{"compound": "tavorite-type vanadium fluorophosphate", "method": "r2SCAN+U", "remark": "the magnetic order is undecided", "magnetic moment [μB/atom]": 0.14}
{"compound": "Sn₃Se₂Te", "space_group": "P3̄m1, trigonal", "method": "PET-OMAD-S (machine-learned potential)", "elastic stiffness constant C44 [GPa]": 42.65, "isotropic Poisson ratio (VRH)": 0.286, "polycrystalline longitudinal sound velocity [km s⁻¹]": 3.473, "S-wave velocity of the polycrystalline material [km s⁻¹]": 1.900, "ΘD (elastic) [K]": 208.2}
{"compound": "LaScO₃ (lanthanum scandate)", "space_group": "P6̄m2, hexagonal", "system": "on the lattice of LaYO3", "method": "HSEsol", "calculated smallest valence-to-conduction band gap at the same k-point [eV]": 3.221, "measured": "unstrained LaScO3 (Pnma): band gap = 6.0 eV (onset of optical conductivity)"}
{"compound": "Hf2ZrC2N", "space_group": "P-3m1", "system": "on the lattice of Hf2TaC2N", "method": "DFT-PBE", "electronic density of states near the Fermi level (within about 0.2 eV) [states/eV per atom]": 0.162}
{"compound": "CdBe₄Te₅", "space_group": "I4̄, tetragonal", "method": "DFT (r2SCAN)", "ion-clamped dielectric constant (r²SCAN)": 7.12}
{"compound": "Ta₂Si (ditantalum silicide)", "space_group": "I4/mcm, tetragonal", "system": "point defect Sn_{Si}, 12.5% Sn", "method": "DFT-PBEsol", "electronic density of states near the Fermi level (within about 0.4 eV) [states/eV per atom]": 0.608}
{"compound": "fcc aluminum", "system": "-1% biaxial strain in the (110) plane", "method": "MEAM (force field)", "ΔE vs. the undeformed cell [meV per atom]": 1.252, "average in-plane stress (tensile positive) [GPa]": -1.218}
{"compound": "K₄ZnAs₂", "space_group": "R3̄m, rhombohedral", "method": "DFT (r2SCAN)", "electron effective mass m* [m_e]": 0.26}
{"compound": "chalcopyrite copper gallium disulfide", "method": "PET-OMAD-S (machine-learned potential)", "incompressibility [GPa]": 83, "measured": "bulk modulus = 96 GPa (chalcopyrite)"}
{"compound": "MgTaNbO6", "space_group": "P21/c", "method": "DFT (r2SCAN)", "calculated bandgap [eV]": 4.19}
{"compound": "CdF₂ (cadmium(II) fluoride)", "space_group": "P4₂/mnm, tetragonal", "method": "DFT-PBEsol", "remark": "without LO-TO splitting", "highest optical phonon frequency at Γ [1/cm]": 453, "measured": "CdF2 (Fm-3m): highest zone-centre phonon = 315 cm⁻¹ (300 K, Raman scattering)"}
{"compound": "HfTaC₂", "space_group": "R3̄m, rhombohedral", "method": "DFT-PBE", "calculated bandgap [eV]": 0.00}